Crystal	Space group	measured	Theory	Result
B20 PtAl	P213	Sommerfeld coefficient 0.86 mJ/(mol K²) (roughly, at low temperatures, from the heat capacity, on a single crystal)	r2SCAN meta-GGA	total e–ph coupling constant 0.15; relative contribution of the three lowest phonon branches to λ 27 %; critical temperature for superconductivity 0.00 K; anisotropic superconducting transition temperature 0.00 K; electronic specific heat coefficient γ including electron-phonon enhancement 0.68 mJ/(K² mol of formula units); D(E<sub>F</sub>) including both spins 0.13 per eV per atom
fcc Au	-	electron–phonon coupling constant 0.13 (femtosecond pump-probe reflectivity), Sommerfeld coefficient 0.7 mJ/(mol K²) (low-temperature specific heat), plasma energy 9.06 eV (Drude fit to measured dielectric function)	PBEsol + SOC	total e–ph coupling constant 0.19; critical temperature for superconductivity 0.00 K; anisotropic superconducting transition temperature 0.00 K; electronic specific heat coefficient γ including electron-phonon enhancement 0.84 mJ/(K² mol of formula units); D(E<sub>F</sub>) including both spins 0.30 per eV per atom; ω<sub>p</sub> 8.6 eV